Simulation summary

MgRh3 [Imm2] by r2SCAN => unscreened plasma energy of free electrons 5.57 eV, least unscreened plasma energy over polarisations 3.72 eV, lowest plasmon 8.65 eV, plasmonic quality −ε1/ε2 at 633 nm 0.46, sunlight absorbed by an opaque piece 27 %, daylight through a 10 nm film 13 %
TiPd4Al5 [P4/mmm] by r2SCAN => mean phonon frequency (Ti) 214 cm-1, mean phonon frequency (Pd) 111 cm-1, mean phonon frequency (Al) 262 cm-1
BaTeSe3 [Pnma] by r2SCAN+rVV10 => nearest neighbours (Te–Se) 2.53 Å, nearest neighbours (Ba–Se) 3.37 Å
TlLaSiS4 [P2_1] by r2SCAN+rVV10 => electrons per atom (filled shells, Si 3p) 2.2, electrons per atom (filled shells, S 3p) 4.7, band centre from the valence band top (filled shells, S 3p) -1.82 eV
RaSnO3 [Pm-3m] by PET-MAD-S 1.6 (machine-learned potential) => lowest optical phonon at the zone centre (negative if imaginary) 113.6 cm⁻¹
Ba2SrBN3 [P4/mmm] by r2SCAN => electron mass (in the ab plane) 0.35 m_e, electron mass (along c) 1.3 m_e
Ni3Te [I4/mmm] by r2SCAN (remark: the magnetic order is undecided) => largest atomic moment 1.06 μB, magnetisation 0.00 T, size of the spin polarisation at Fermi level 0.00 %, lead of parallel spins over the best other order -1 meV per magnetic atom
Sr3TaP3O [Pnma], for T = 300 K by r2SCAN+rVV10 => lattice thermal conductivity within one 100 nm grain (a) 2.6 W/(m K), lattice thermal conductivity within one 100 nm grain (b) 2.8 W/(m K), lattice thermal conductivity within one 100 nm grain (c) 1.5 W/(m K)
BaZn2Sb2 [Pnma], for T = 300 K by r2SCAN+rVV10 => lattice thermal conductivity (a) 0.97 W/(m K), lattice thermal conductivity (b) 2.3 W/(m K), lattice thermal conductivity (c) 1.2 W/(m K); vs expt.: thermal conductivity = 1.6 W/(m K) (polycrystal, p-type)
Mn2TiSe4 [Cm], for T = 300 K by r2SCAN => lattice thermal conductivity 1.5 W/(m K), isotopically pure lattice thermal conductivity 1.5 W/(m K), lattice thermal conductivity in 100 nm grains 1.2 W/(m K), lattice thermal diffusivity 0.78 mm²/s, isochoric heat capacity 1.88 MJ/(m³ K), heat capacity weighted anharmonic linewidth percent of frequency 4.0
LiMnPO4 [Pnma] by r2SCAN+U => Neel temperature 30 K, mean field temperature 45 K, Curie Weiss temperature -55 K, magnon bandwidth 5.0 meV, fastest magnon speed 2.1 km/s, slowest magnon speed 1.4 km/s; vs expt.: Néel temperature = 35 K (orthorhombic), Curie-Weiss temperature = -80 K (orthorhombic)
Pd2MnSn [Fm-3m] by optB86b-vdW => formation energy -0.38 eV per atom
K3Ta2AsS11 [Cc], geometry: r2SCAN by G0W0@HSE06 => calculated least direct gap 3.64 eV; vs expt.: optical gap = 2.21 eV (powder, electronic absorption spectroscopy)
C5H6F6O2 [P1] by r2SCAN+rVV10 => calculated band gap 6.29 eV
ordered WSe0.5S1.5 [P-6m2] by r2SCAN+D4 => density 7.98 g/cm³, energy above competing phases 10 meV/atom
delafossite PdCoO2 [R-3m], +1.5% strain applied along the [0001] axis by PBEsol (remark: doubtful: two programs disagree under PBEsol) => Drude plasma energy (along c) 0.436 eV, resistivity times mean free path, ρλ (along c) 1054 10⁻¹⁶ Ω m²; vs expt.: unstrained PdCoO2 (R-3m): plasma energy = 0.285 eV (single crystal, along c, 295 K, polarized reflectance)
BaSrLaNbO6 [Cm] by MACE-MPA-0 (machine-learned potential) => volume 16.1 Å³ per atom
tilasite (CaMg(AsO4)F), temperature: 300 by HSE06 => lattice thermal conductivity in its best direction at 300 K by the Boltzmann equation in HSE06 2.37 W/(m K), mean lattice thermal conductivity with one isotope of each element at 300 K by the Boltzmann equation in HSE06 2.10 W/(m K), share of the heat-carrying phonons' scattering that is by four-phonon collisions at 300 K by the Boltzmann equation in HSE06 17.6 %, free path beyond which half of the heat is carried at 300 K by the Boltzmann equation in HSE06 2.6 nm, lattice thermal conductivity along a at 300 K by the Boltzmann equation in HSE06 2.22 W/(m K), lattice thermal conductivity along b at 300 K by the Boltzmann equation in HSE06 2.01 W/(m K)
AgHfGe2O7 [C2] by r2SCAN => energy above hull 65 meV/atom, cohesive energy 5.35 eV/atom, density 6.22 g/cm³, formation energy with spin-orbit coupling -2.001 eV/atom
ZrSn3O8 [P2/m] by r2SCAN => magnetic moment 0.00 μB per atom
(VO)2F4·3H2O [C2/c] by r2SCAN+U+rVV10 (remark: without LO-TO splitting) => highest zone-center phonon 3514 cm⁻¹
β-gallium oxide, pair made of an oxygen vacancy defect and a silicon dopant on a gallium site (v_O–Si_Ga) by PBE0 => binding energy (positive if they attract) (Si_Ga(+1) + v_O(0) → Si_Ga–v_O(+1)) -1.07 eV
La2Cu4AuSn3 [P-4m2] by r2SCAN => unscreened plasma energy of free electrons 4.18 eV, least unscreened plasma energy over polarisations 3.23 eV, lowest plasmon 12.77 eV, plasmonic quality −ε1/ε2 at 633 nm 0.10, sunlight absorbed by an opaque piece 42 %, daylight through a 10 nm film 30 %
Rb2W2O3(O2)4·3H2O [P-1] by HSE06 => calculated band gap 4.83 eV